compound; space group; theory; mean atomic volume [A^3/atom]; measured
IrNaAg2H6; #225; r2SCAN; 9.9; -
In3TlS5; #12; r2SCAN; 24.3; volume 23.56 Å³/atom (diffraction)